First-principles data

* CaPt3As (P4/nmm): r2SCAN CIELAB lightness L* 80, CIELAB red-green coordinate a* 0.00, b* 2, CIE 1976 a,b chroma 2
* CuGaTeSe (I212121): r²SCAN+rVV10 magnitude of CQ(Ga) 4.98 MHz, maximum gallium nuclear quadrupole resonance (NQR) frequency 2.71 MHz, electric field gradient (EFG) Vzz at tellurium nuclei -27.1 ×10²¹ V/m², asymmetry parameter of the electric field gradient at Te 0.86, electric field gradient (EFG) Vzz at selenium nuclei -17.5 ×10²¹ V/m², asymmetry parameter of the electric field gradient at Se 0.61
* AlBP2 (Pmn21): r2SCAN a-axis length 3.470 angstrom, lattice constant b 6.316 angstrom, c 5.733 angstrom, density 2.636 g/cc, ⟨dNN⟩ 2.075 angstrom
* 39H-SiC: r2SCAN in-plane (ab) hole effective mass 1.2 mₑ [measured: SiC (4H, P63mc): hole mass 0.66 m_e (in the basal plane, 298 K)]
* La2ZnAl7 (P4mm): r2SCAN cell volume per atom 20.8 Å3/atom
* CaPbMnBr6 (P-31c): r²SCAN+U+rVV10 shifted to the HSE06 gap n⊥c (λ = 589 nm) 2.08, index of refraction for c-polarized light (589 nm) 2.06
* NdTbH2I4 (P-6m2): r²SCAN+rVV10 shifted to the HSE06 gap n⊥c (λ = 589 nm) 2.42, index of refraction for c-polarized light (589 nm) 2.39
* Hf2MnCo (P4/mmm): r2SCAN elastic stiffness C11 318 GPa, elastic stiffness C12 87.1 GPa, elastic stiffness C13 87.6 GPa, elastic stiffness C33 275 GPa, elastic stiffness C44 64.3 GPa, elastic stiffness C66 67.7 GPa
* AlCrNi2C (P4/mmm): r2SCAN N(E) within ~0.2 eV of EF 0.398 states/eV per atom, spin polarization ratio near the Fermi energy -22.45 %, largest on-site spin moment 1.427 μ_B
* ScSiTe3 (P-31m): r²SCAN+rVV10 electric field gradient (EFG) Vzz at tellurium nuclei 39.5 ×10²¹ V/m², asymmetry parameter of the electric field gradient at Te 0.04
* V5Ge3 (I4/mcm): vdW-DF-cx formation energy per atom -0.43 eV atom⁻¹ [measured: formation enthalpy -331.8 kJ/mol (tetragonal, 298 K)]
* MgMnNi4Au2N2 (I4/mmm), -2% biaxial strain in the (100) plane: HSE06 (remark: not the ground state) N(E) within ~0.2 eV of EF 0.145 states/eV per atom, spin polarization ratio near the Fermi energy -19.39 %, largest on-site spin moment 3.433 μ_B
* MgNi2Bi4 (Cmcm): r²SCAN+rVV10 ε″ (interband, 3 eV) 15, ε″ (interband, 5 eV) 8.3
* glassy S-Ge (15 at.% Ge, balance S): r²SCAN+rVV10 (remark: a learned potential made the glass) phonon heat capacity Cv(100 K) in the harmonic approximation 0.331 kJ/(kg K), phonon heat capacity Cv(150 K) in the harmonic approximation 0.432 kJ/(kg K), phonon heat capacity Cv(200 K) in the harmonic approximation 0.500 kJ/(kg K), phonon heat capacity Cv(250 K) in the harmonic approximation 0.543 kJ/(kg K), phonon heat capacity Cv(300 K) in the harmonic approximation 0.571 kJ/(kg K), phonon heat capacity Cv(400 K) in the harmonic approximation 0.604 kJ/(kg K)
* Sr2Hf7O16 (R-3): r2SCAN hydrostatic pressure coefficient of the energy gap 14.7 meV/GPa, computed band gap volume deformation potential -2.90 eV, bulk modulus B 198 GPa
* LaCuW2O8 (P-1), holes: r²SCAN + spin-orbit coupling (remark: The undoped crystal's own electrons and holes change the coefficient by 10 μV/K or more up to 10¹⁸ per cm³ at 900 K, and the second set's often at heavier doping and lower temperature too. Those values hang on the gap, and on giving electrons and holes the same relaxation time. r2SCAN usually makes a gap too narrow. HSE06 gives these bands a gap of 2.64 eV) Seebeck coefficient at 900 K and a carrier concentration of 1e+18 cm⁻³ 710 uV/K, Seebeck coefficient at 900 K and a carrier concentration of 1e+19 cm⁻³ 584 uV/K, Seebeck coefficient at 900 K and a carrier concentration of 1e+20 cm⁻³ 386 uV/K, Seebeck coefficient at 900 K and a carrier concentration of 1e+21 cm⁻³ 186 uV/K
* TiWN3 (Cmcm): r2SCAN density 9.26 g/cc, crystal binding energy relative to isolated atoms 6.31 eV atom⁻¹, DOS at EF 0.27 per eV per atom
* Au4Ga3Sb3 (P3m1): r2SCAN electronic DOS at the Fermi energy 0.34 per eV per atom
* ZrSiO4 (I41/amd), interstitial Zr: HSE06 (3+/4+) transition level above the valence band 3.01 eV, (3+/4+) transition level below the conduction band 3.43 eV, (2+/3+) triple donor level above the valence band 3.73 eV, (2+/3+) triple donor level below the conduction band 2.72 eV, (+/2+) double donor level above the valence band 4.75 eV, (+/2+) double donor level below the conduction band 1.69 eV
* BaZnGe (P63/mmc): r2SCAN cell volume per atom 27.6 Å3/atom [measured: volume 27.68 Å³/atom (diffraction)]
* BaIr2Cu (R3m), -3.6% biaxial strain in the (0001) plane: HSE12s+SOC computed Eg 0.00 eV
* CdHgS2 (P3m1), 2 + 2 superlattice: r2SCAN density 6.086 g/cc, ⟨dNN⟩ 2.554 angstrom, a-axis length 4.180 angstrom, c 13.60 angstrom, average distance from Cd to its 4 nearest neighbors 2.549 angstrom, average distance from Hg to its 4 nearest neighbors 2.564 angstrom
* Bi2Ge3Te6 (R3m): r²SCAN+rVV10 avg. on-site spring constant k of Bi 72 N/m, avg. on-site spring constant k of Ge 68 N/m, avg. on-site spring constant k of Te 74 N/m
* Ti6SnPb (Pm-3), 1 + 1 superlattice: HSE06 computed Eg 0.00 eV